## MgHgIn in P4mm
r²SCAN results
total solar absorptance of a smooth, flat surface: 12 %
plasmonic quality factor −ε_1/ε_2 at 250 nm: 3.85
reflectance R at λ = 250 nm: 83 %
light transmittance τ_v of a layer of thickness 10 nm under daylight illumination: 17 %
absolute reflectance anisotropy between polarizations at 250 nm: 1 points

## KPbAs in #186
GGA-PBE results
mass per unit volume: 5.13 g/cc
energy above the convex hull of competing phases: -36 meV per atom
cohesive energy per atom: 2.61 eV atom⁻¹

## KCuCdSe2 in I-4m2
r²SCAN results
mass per unit volume: 5.02 g/cc
energy above the convex hull of competing phases: 57 meV per atom
cohesive energy per atom: 2.94 eV atom⁻¹

## TaMoC2 in #187
SevenNet-l3i5 (machine-learned potential) results
wavenumber of the lowest-lying optical phonon at the Brillouin zone centre (negative if imaginary): 145.6 cm^-1

## HfZrSn2S8 in #6, two-dimensional crystal, 2-layer stack
r2SCAN+D3(BJ) results
cleavage energy: 0.32 J m-2

## HfTaN2 in #187
PW91 results
density of states within about 0.2 eV of the Fermi energy: 0.322 states/eV per atom
mean magnitude of the group velocity on the Fermi surface: 4.922 10⁵ m/s

## RuC2 in #59
vdW-DF results
remark: doubtful: it relaxed to a cell whose proportions differ from the given one's by over 8%
cell volume per atom: 10.3 Å³/atom

## GeSi4 in R3m, -1.5% biaxial strain in the (0001) plane
GFN1-xTB (tight binding) results
calculated energy band gap: 0.30 eV
measured: Si0.8Ge0.2 (alloy, amorphous): optical gap = 1.62 eV (film, hydrogenated (a-Si1-xGex:H), glow discharge)

## Li2PtSb in #216, wavelength: 800, thickness: 10
GGA-PBEsol results
smallest principal value of ħω_p: 6.11 eV
ratio of the second-largest to the largest principal plasma energy: 1
transparency bandwidth above the lowest plasmon energy: 0.00 eV
reflectance R at λ = 800 nm: 83 %
plasmonic quality factor −ε_1/ε_2 at 800 nm: 2.99
CIE L*: 51

## SmPd2Sn in P63/mmc
GGA-PBE results
cell volume per atom: 21.2 Å³/atom

## NaNGeO in #160
MACE-MPA-0 (machine-learned potential) results
wavenumber of the lowest-lying optical phonon at the Brillouin zone centre (negative if imaginary): 65.02 cm^-1

## SnGeSe2 in #31
r2SCAN+rVV10 results
mass per unit volume: 5.72 g/cc
energy above the convex hull of competing phases: 23 meV per atom
cohesive energy per atom: 3.57 eV atom⁻¹

## LaSn in I41/amd
GGA-PBE results
mass per unit volume: 6.60 g/cc
energy above the convex hull of competing phases: 21 meV per atom
cohesive energy per atom: 4.49 eV atom⁻¹
total density of states (TDOS) at E_F: 1.06 per eV per atom

## MgCoCrO4 in #74
r2SCAN+U results
mass per unit volume: 4.76 g/cc

## K3CoO3I in #176
r2SCAN+U+rVV10 results
mass per unit volume: 3.21 g/cc
energy above the convex hull of competing phases: 39 meV per atom

## HfTiCN in P3m1
GGA-PBEsol results
wavenumber of the lowest-lying optical phonon at the Brillouin zone centre (negative if imaginary): 119.6 cm^-1

## ε-Ti2N in #136, +3.6% (001) biaxial strain, out-of-plane dimension fixed
LDA results
density of states within about 0.2 eV of the Fermi energy: 0.500 states/eV per atom
elastic strain energy: 48.73 meV per atom
mean in-plane stress (negative in compression): 16.61 GPa

## Yb(NO2)2Cl in Pc
r²SCAN results
mass per unit volume: 3.48 g/cc
energy above the convex hull of competing phases: 232 meV per atom
cohesive energy per atom: 4.10 eV atom⁻¹

## Ca7Zn4Ga4 in #44
r2SCAN+rVV10, from the Fermi surface results
⟨ħω_p⟩: 3.64 eV

## TiNbMo2 in #10
GGA-PBEsol results
cell volume per atom: 15.9 Å³/atom

## antifluorite Rb2S, at 6 GPa
GGA-PBEsol results
remark: without LO-TO splitting
highest phonon wavenumber at q = 0 (without LO–TO splitting): 215 cm^-1

## Rb2CaH4, thin (001)-oriented layer, ca. 15 Å thick, outermost hydrogen exchanged for chlorine
GGA-PBEsol results
electron affinity χ: 1.75 eV

## Lu2Se3 in #12
optB86b-vdW results
cell volume per atom: 26.4 Å³/atom

## RbBaCuO2 in #63, spin-unpolarized
r²SCAN results
mass per unit volume: 5.12 g/cc
cohesive energy per atom: 4.20 eV atom⁻¹

## GdTiGe in P4/nmm
r²SCAN results
cell volume per atom: 21.5 Å³/atom
measured: volume = 21.32 Å³/atom (diffraction)

## antifluorite Na2Se in #225
GGA-PBEsol results
Hill-averaged shear modulus G_H: 15.22 GPa
modulus of elasticity (Hill average): 38.00 GPa
c11: 45.73 GPa
c12: 14.81 GPa
c44: 15.07 GPa

## cubic diamond (C), (001) in-plane biaxial strain of -0.8%
RPBE results
cell volume per atom: 5.7 Å³/atom
measured: unstrained C (Fd-3m): volume = 5.67 Å³/atom (313 K, diffraction)

## Gd3Pd2N3 in #139
GGA-PBE results
calculated energy band gap: 0.00 eV

## TiZr3N4 in #139
GGA-PBE results
density of states within about 0.2 eV of the Fermi energy: 0.387 states/eV per atom

## Tl4Ba3O5 in #164
DD-r2SCANH with spin-orbit coupling results
DD-r2SCANH minimum direct gap minus fundamental gap: 0.04 eV

## TaZrSe4 in #10
GGA-PBE results
density of states within about 0.2 eV of the Fermi energy: 0.380 states/eV per atom

## MnSi(BO3)2 in #148, start: r²SCAN
G₀W₀@r2SCAN results
G₀W₀(r²SCAN) bandgap: 7.52 eV
minimum direct quasiparticle gap within a single spin channel (G_0W_0, r²SCAN starting point): 7.52 eV
spin splitting of the conduction band edge (r2SCAN+G0W0): 0.00 eV
quasiparticle spin splitting of the VB edge in r²SCAN-based G_0W_0: 0.00 eV